Calculated properties

[r2SCAN meta-GGA] V₂PtSi₂ (P4/mbm, no. 127): calculated electronic band gap = 0.00 eV
[DD-RSH-CAM with spin-orbit coupling] ilmenite AgSbO3 (R-3): calculated electronic band gap = 3.29 eV [experiment: band gap = 2.5 eV (ilmenite, ceramic, 300 K, spectroscopic ellipsometry)]
[HSE06 hybrid DFT] LaAgZnAs₂ (P3m1, no. 156): calculated electronic band gap = 0.79 eV
[DFT-LDA] ordered Hg₀.₂₅Zn₀.₇₅S₀.₅Te₀.₅ (R3m, no. 160): calculated electronic band gap = 0.00 eV
[HSE06 hybrid DFT] C₁₀H₈O₈Zn (C2/c, no. 15): calculated electronic band gap = 2.86 eV
[vdW-DF-cx] (001) VSnS₄ surface (P2₁/c, no. 14), 12.4 Å film: calculated electronic band gap = 0.00 eV
[HSE06 hybrid DFT] Ba₂FeMoO₆ (Immm, no. 71): calculated electronic band gap = 1.11 eV
[HSE06 hybrid DFT] CoNi3Cu2 (P3m1): calculated electronic band gap = 0.00 eV